When Ra4AcMn3O12 (R-3m) is calculated with r²SCAN+U, the electrons per atom (filled shells, O 2p) is 5.1 and the band centre from the Fermi level (filled shells, O 2p) is -1.93 eV.
We ran r²SCAN+rVV10 on Pnma Cd2GeAs4(001) on Pca21 HfO2(100) and found that its work of separation is 0.64 J/m², its shortest distance across is 2.45 Å and its interface dipole is -0.50 eV.
When holes in HoOCl (P4/nmm) is calculated with HSE06, the highest power factor over relaxation time (300 K) is 31 ×10¹⁰ W/(m K² s), the highest power factor over relaxation time (600 K) is 71 ×10¹⁰ W/(m K² s) and the highest power factor over relaxation time (900 K) is 92 ×10¹⁰ W/(m K² s).
When Sc2GeO5 (C2/c) is calculated with r2SCAN, the electronic permittivity is 3.67, the lowest optical vibration at Γ is 99 cm⁻¹ and the highest vibration at Γ, with the longitudinal shift is 871 cm⁻¹.
We ran r2SCAN on the (310) surface plane of Ti3MoN4 (Pm-3m) (terminated by Ti2N2 over TiMoN2 and, on the other side, terminated by TiMoN2 over Ti2N2) and found that its mean surface energy is 1.70 J/m² and its mean tensile surface stress averaged over directions is 2.2 N/m.
When SrRhBi (P21/c) is calculated with r²SCAN+rVV10, the states at the Fermi level is 0.25 per eV per atom.
We ran r²SCAN+U on CaNiF4 (C2/c) and found that its gap slope with pressure is 0.6 meV/GPa, its theoretical gap slope with log volume is -0.05 eV, its theoretical least direct gap slope with log volume is 0.14 eV, its log moment slope with log volume is 0.00 and its hydrostatic bulk modulus is 84.7 GPa.
We ran r²SCAN+D3(BJ) on TaS2 (R-3m) (-2.4% uniaxial strain along [1-100], other dimensions held) and found that its lowest optical phonon at the zone centre (negative if imaginary) is 227.4 cm⁻¹.
We ran r2SCAN on Gd2ReO5 (P4/n) and found that its volume is 13.1 Å³/atom. Experiment gives it a volume of 13.13 Å³/atom (diffraction).
When Fe7GaN2 (Fm-3m) is calculated with PBEsol, the density of states within about 0.4 eV of the Fermi level is 1.119 states/eV per atom, the spin polarisation near the Fermi level is -13.88 % and the largest spin moment on one atom is 3.001 μB.
When In2Te2Se (Cc) is calculated with r²SCAN with spin–orbit coupling, the undoped Seebeck coefficient (best conducting, 600 K) is -430 μV/K, the undoped Seebeck coefficient (best conducting, 900 K) is -610 μV/K, the undoped Seebeck coefficient (second, 600 K) is -753 μV/K, the undoped Seebeck coefficient (second, 900 K) is -298 μV/K, the undoped Seebeck coefficient (third, 600 K) is -634 μV/K and the undoped Seebeck coefficient (third, 900 K) is -335 μV/K.
When Ti3Pd2Zn (P4mm) is calculated with r2SCAN, the mean Bader charge (Ti) is 0.98 e, the mean Bader charge (Pd) is -1.24 e and the mean Bader charge (Zn) is -0.32 e.